Calculated properties

AlTi4Se4S4 (F-43m)
functional: HSE06
magnitude of the largest Ti magnetic moment within atomic spheres: 0.60 μ_B

Mn3FeNi6 (Cm, #8)
functional: r2SCAN
E_f: -0.16 eV/atom

Sr2PdO3(001) (Immm)/TmN(100) (Fm-3m)
functional: r2SCAN+rVV10 with HSE06 band edges
remark: 4f levels left out
valence band offset of Sr2PdO3 with respect to TmN: -1.16 eV
conduction band offset of Sr2PdO3 with respect to TmN: -0.07 eV

ZrCo3Si2 (P6/mmm, #191)
functional: HSE06
frequency of the lowest Γ-point optical mode (negative values denote imaginary frequencies): -70.05 cm^-1

LaW8O24 (I4/mmm, #139)
functional: r2SCAN+U
⟨q_Bader⟩(La): 2.18 e
⟨q_Bader⟩(W): 3.17 e
⟨q_Bader⟩(O): -1.15 e

TiMoGaC (P63mc, #186)
functional: r2SCAN
plasma frequency: 3.78 eV
RMS Fermi velocity: 4.22 ×10⁵ m/s
ρλ: 15.1 ×10⁻¹⁶ Ω m²
smallest intraband plasma frequency: 2.74 eV
maximum plasma energy ħω_p: 4.20 eV
ρλ product along the best axis: 12.4 ×10⁻¹⁶ Ω m²

In2SnTe (I-42d, #122), (110) surface
functional: r2SCAN+rVV10
surface energy γ: 0.48 J m-2

C24H26Co (P-1, #2)
functional: r2SCAN+rVV10
elastic tensor component C24: -1.2 GPa
elastic tensor component C25: -1.9 GPa
elastic tensor component C26: -2.1 GPa
elastic tensor component C34: -3.2 GPa
elastic tensor component C35: -0.9 GPa
elastic tensor component C36: 1.6 GPa

TlPd2S3 (R-3m, #166)
functional: r2SCAN
energy above the convex hull: 0.0 meV atom⁻¹
E_coh per atom: 3.64 eV/atom
density: 6.45 g/cc
energy of formation including the spin-orbit interaction: -0.430 eV/atom

Ba3RhZn (Pmmn)
functional: r2SCAN+rVV10
plasma frequency: 2.07 eV
RMS Fermi velocity: 2.37 ×10⁵ m/s
ρλ: 30.8 ×10⁻¹⁶ Ω m²
smallest intraband plasma frequency: 1.77 eV
maximum plasma energy ħω_p: 2.38 eV
ρλ product along the best axis: 28.1 ×10⁻¹⁶ Ω m²

BaTi6O13 (P-1, #2)
functional: r2SCAN
remark: without LO-TO splitting
highest-frequency Γ mode without LO–TO splitting: 848 cm^-1

Al5BN6 (P31m, #157)
functional: DD-RSH-CAM
calculated lowest direct band-gap energy E_dir: 6.735 eV

CdInSbS (R3m)
functional: r2SCAN+rVV10
Δa/a (%) per 1% ΔV/V: 0.34
% change in c per 1% change in cell volume: 0.32

ScAg2Zn3 (P6/mmm, #191)
functional: HSEsol
volume per atom: 16.8 Å^3/atom

SrIrVO6 (C2, #5)
functional: r2SCAN
energy above the convex hull: 115 meV atom⁻¹
E_coh per atom: 5.46 eV/atom
density: 5.93 g/cc
energy of formation including the spin-orbit interaction: -2.068 eV/atom

SrRh6Ga12 (R-3m)
functional: r2SCAN
ρλ figure of merit along the worst transport axis: 28.3 ×10⁻¹⁶ Ω m²

La3CuGeS7 (P63, #173), 600 K
functional: r2SCAN
lattice thermal conductivity (kL): 1.3 W/(m K)
κL (isotopically pure): 1.3 W/(m K)
lattice thermal conductivity including grain-boundary scattering (100 nm grains): 0.98 W/(m K)
lattice thermal diffusivity: 0.72 mm²/s
volumetric heat capacity at constant volume: 1.77 MJ/(m³ K)
heat-capacity-weighted anharmonic phonon linewidth as a percentage of frequency: 4.6

YPtSn (P-62m, #189)
functional: r2SCAN
Δa/a (%) per 1% ΔV/V: 0.30
% change in c per 1% change in cell volume: 0.39

Sc2Mo (P4/nmm, #129)
functional: r2SCAN
⟨q_Bader⟩(Sc): 0.71 e
⟨q_Bader⟩(Mo): -1.10 e

NaBN2H6 (P21/c, #14), electron carriers
functional: HSE06 with spin–orbit coupling
thermoelectric power at 600 K and a carrier density of 1e+18 cm⁻³: -684 μV/K
thermoelectric power at 600 K and a carrier density of 1e+19 cm⁻³: -486 μV/K
thermoelectric power at 600 K and a carrier density of 1e+20 cm⁻³: -290 μV/K
thermoelectric power at 600 K and a carrier density of 1e+21 cm⁻³: -113 μV/K

Cu3NbO4 (I-42m, #121)
functional: r2SCAN with spin–orbit coupling
remark: The undoped crystal's own electrons and holes change the coefficient by 10 μV/K or more up to 10²¹ per cm³ at 300 K, up to 10²¹ at 600 K and up to 10²¹ at 900 K, and the second set's often at heavier doping and lower temperature too. Those values, of which some even have their sign reversed, hang on the overlap, and on giving electrons and holes the same relaxation time. r2SCAN can close a real gap. HSE06 gives these bands a gap of 1.35 eV
equilibrium electron-hole pair density of the undoped crystal at room temperature: 5e+19 cm⁻³
equilibrium electron-hole pair density of the undoped crystal at 600 K: 1.4e+20 cm⁻³
equilibrium electron-hole pair density of the undoped crystal at 900 K: 2.5e+20 cm⁻³

TiV3C2 (P3m1, #156)
functional: SevenNet-0 (machine-learned potential)
VRH shear modulus G: 63.58 GPa
aggregate Young's modulus Y (VRH): 168.8 GPa
elastic tensor component C11: 261.9 GPa
elastic tensor component C12: 99.76 GPa
elastic tensor component C13: 115.5 GPa
elastic tensor component C33: 286.9 GPa

LaGaSiN (P4/nmm)
functional: r2SCAN+SOC
calculated energy band gap: 0.00 eV

LaBrI2 (Cmcm, #63), biaxially strained by +3% in the (010) plane, cell otherwise fixed
functional: r2SCAN+D3(BJ)
remark: without LO-TO splitting
highest-frequency Γ mode without LO–TO splitting: 155 cm^-1

BaGa2As2O7 (R32, #155)
functional: r2SCAN
electron DOS mass mde: 5.6 m_0
electron effective density of states (Nc) at room temperature: 3.3e+20 cm⁻³
energy difference between the first and second conduction bands: 0.65 eV
valence-band hole effective mass: 4.7 m_0
density of states effective mass of holes: 6.4 m_0
300 K effective density of valence-band states NV: 4e+20 cm⁻³

La2NiGa10 (I4/mmm, #139)
functional: SOGGA
volume per atom: 18.2 Å^3/atom

MgMoO4·H2O (P-1, #2)
functional: r2SCAN
volume per atom: 11.8 Å^3/atom
experiment: volume = 11.79 Å³/atom (diffraction)

AgScP2Se6 (P-31c, #163)
functional: r2SCAN+rVV10
minimum P–Se interatomic distance: 2.19 Å
minimum Sc–Se interatomic distance: 2.72 Å
minimum Ag–Se interatomic distance: 2.89 Å

monolayer Sb2Te2Se stacked on monolayer SnS2
functional: r2SCAN+rVV10 with HSE06 band edges
remark: this method failed a lab check: barrier for holes
valence band offset of SnS2 with respect to Sb2Te2Se: -2.029 eV

HgRhF6 (R-3)
functional: SevenNet-l3i5 (machine-learned potential)
frequency of the lowest Γ-point optical mode (negative values denote imaginary frequencies): 94.25 cm^-1

Y3Rh2Ir (P4/mmm)
functional: r2SCAN
D(EF): 0.36 per eV per atom

tetragonal CuCr2O4 (I41/amd, #141)
functional: r2SCAN+U+rVV10
density: 5.44 g/cc
energy relative to competing phases: 10 meV atom⁻¹
experiment: density = 5.4 g/cm³ (tetragonal spinel)